Computed values

compound & symmetry & case & theory & remark & result & observed \\
\hline
Ba$_{2}$CdO$_{6}$Te & R$\bar{3}$ & - & HSE06 hybrid DFT & - & calculated direct band gap 2.92 eV; calculated E$_{g}$^SOC 2.92 eV; calculated minimum direct band gap with spin-orbit coupling 2.92 eV & Ba2CdO6Te (I4/m): band gap = 3.3 eV (powder, diffuse reflectance) \\
Hf (10$\bar{1}$0) (P6$_{3}$/mmc)/Sr$_{3}$BiN (110) (Pm$\bar{3}$m) interface & - & - & r2SCAN+rVV10 & this method failed a lab check: work of separation & work of separation 1.15 J/m² & - \\
AuIn$_{4}$Sr$_{5}$ & P4/mmm & - & r2SCAN meta-GGA & - & mean Bader basin volume V$_{Bader}$ of Sr 21.4 Å3; mean Bader basin volume V$_{Bader}$ of Au 39.5 Å3; mean Bader basin volume V$_{Bader}$ of In 43.8 Å3 & - \\
monoclinic KRb5Ag2Br4 & C2/m & - & HSE06 hybrid DFT & doubtful & hole conductivity effective mass (directional harmonic mean) 1.400 m₀ & - \\
B$_{2}$MnO$_{6}$Zr & R$\bar{3}$ & for T = 300 K & r2SCAN+U & - & median free path of the heat carriers 22 nm; median group velocity v$_{g}$ of the heat carriers 3.4 km/s; median lifetime of heat-carrying phonons 5.5 ps & - \\
Bi2TeS2 & R3m & interstitial H & DD-RSH-CAM & - & (+/0) level relative to the valence band maximum 1.08 eV; (+/0) level's depth below the conduction band minimum 0.00 eV & - \\
MgCuGe & I4/mmm & - & r2SCAN meta-GGA & - & ε$_{1}$ at 633 nm -4.0; imaginary dielectric function ε$_{2}$(633 nm) 13 & - \\
HfSi$_{2}$ on top of SiGe (100) & - & - & r2SCAN with HSE06 band edges & - & Schottky barrier to the conduction band 0.730 eV; Schottky barrier to the valence band 0.304 eV & - \\
As_Si at the GaP/Si(001) heterointerface & - & incorporated dose: 1.69x10^14 at/cm2 & HSE06 hybrid DFT & - & ΔE$_{seg}$ (bulk Si → interface) -0.11 eV & - \\
CrO$_{7}$Pa$_{2}$ & R$\bar{3}$m & - & r2SCAN meta-GGA & - & volume per atom 12.1 Å^3/atom & - \\
La$_{2}$O$_{2}$S (01$\bar{1}$1) (P$\bar{3}$m1) contacted by Pt (111) (Fm$\bar{3}$m) & - & - & r2SCAN+rVV10 with HSE06 band edges & this method failed a lab check: a barrier's change between two metals on one substrate & Schottky barrier to the conduction band 2.22 eV; Schottky barrier to the valence band 1.86 eV & - \\
spinel CuS$_{4}$Zr$_{2}$ & - & (111) slab & r2SCAN+rVV10 & - & work function Φ 3.90 eV & - \\
YAB (Al$_{3}$B$_{4}$O$_{12}$Y) & R32 & substitutional Mg impurity at the Y site (MgY) & DD-RSH-CAM & further charges may be stable & (0/-) level relative to the valence band maximum 2.15 eV; (0/-) level's depth below the conduction band minimum 7.49 eV & - \\
CuPd$_{4}$Sb$_{3}$Y$_{2}$ & P$\bar{4}$m2 & - & r2SCAN meta-GGA & - & number of 4d electrons per yttrium atom in filled states 2.0; centroid of the occupied Y 4d PDOS (E$_{F}$ = 0) -2.37 eV; number of 4d electrons per palladium atom in filled states 9.4; centroid of the occupied Pd 4d PDOS (E$_{F}$ = 0) -3.52 eV; number of 3d electrons per copper atom in filled states 9.8; centroid of the occupied Cu 3d PDOS (E$_{F}$ = 0) -2.46 eV & - \\
Co$_{2}$GaMg$_{2}$ & P4/mbm & - & r2SCAN meta-GGA & - & number of 3d electrons per cobalt atom in filled states 8.0; centroid of the occupied Co 3d PDOS (E$_{F}$ = 0) -1.83 eV; number of 4s electrons per gallium atom in filled states 1.5; centroid of the occupied Ga 4s PDOS (E$_{F}$ = 0) -6.67 eV; number of 4p electrons per gallium atom in filled states 3.0; centroid of the occupied Ga 4p PDOS (E$_{F}$ = 0) -2.95 eV & - \\
H$_{6}$PdRa$_{2}$ & Cmce & - & r2SCAN shifted to the HSE06 gap & - & static refractive index n(0) 2.21; ion-clamped dielectric constant 4.88; real part of the complex refractive index at 589 nm 2.41; optical birefringence (λ → ∞) 0.160; Δn(589 nm) 0.314; Abbe number (ν$_{d}$) 5.7 & - \\
Cu2ZrF8 & I222 & (011) surface, ending in F over CuF & r2SCAN meta-GGA & - & surface energy 0.54 J/m² & - \\
PbFCl-type CaClH & - & conduction electrons & HSE06+SOC & - & Seebeck coefficient at 900 K and a carrier concentration of 1e+18 cm⁻³ -584 μV/K; Seebeck coefficient at 900 K and a carrier concentration of 1e+19 cm⁻³ -387 μV/K; Seebeck coefficient at 900 K and a carrier concentration of 1e+20 cm⁻³ -200 μV/K; Seebeck coefficient at 900 K and a carrier concentration of 1e+21 cm⁻³ -82 μV/K & - \\
Ga$_{6}$Mg$_{2}$Y & P6/mmm & - & r2SCAN meta-GGA & - & plasma frequency ω$_{p}$ 6.34 eV; rms Fermi velocity ⟨v_F²⟩^(1/2) 9.60 ×10⁵ m/s; ρλ 12.6 ×10⁻¹⁶ Ω m²; smallest principal plasma frequency 6.11 eV; Drude plasma energy (maximum over directions) 6.79 eV; resistivity scaling figure of merit ρλ for the best axis 10.7 ×10⁻¹⁶ Ω m² & - \\
IrVZr & Amm2 & - & r2SCAN meta-GGA & - & number of 4d electrons per zirconium atom in filled states 3.1; centroid of the occupied Zr 4d PDOS (E$_{F}$ = 0) -2.15 eV; number of 3d electrons per vanadium atom in filled states 3.9; centroid of the occupied V 3d PDOS (E$_{F}$ = 0) -1.60 eV; number of 5d electrons per iridium atom in filled states 7.9; centroid of the occupied Ir 5d PDOS (E$_{F}$ = 0) -3.58 eV & - \\
GdPd$_{2}$Ge$_{2}$ (103) surface & I4/mmm, no. 139 & Pd-terminated, with Ge beneath & r2SCAN meta-GGA & - & work function Φ 4.27 eV & - \\
AsMnS & Pmn2$_{1}$ & - & r2SCAN meta-GGA & - & stiffness coefficient c$_{44}$ 50.0 GPa; stiffness coefficient c$_{55}$ 28.8 GPa; stiffness coefficient c$_{66}$ 35.3 GPa & - \\
AuInMgPd & F$\bar{4}$3m & - & r2SCAN meta-GGA & - & D(E$_{F}$) with spin-orbit interaction 0.28 per eV per atom & - \\
Ba$_{2}$BiMgSb & Cmc2$_{1}$ & H interstitial ($\mathrm{H_{i}}$), at the chemical potential limit most favorable to the defect & r2SCAN+rVV10 with HSE06 band edges & - & formation energy (charge +1, Fermi level at VBM) 0.89 eV; formation energy (charge -1, Fermi level at VBM) 1.74 eV & - \\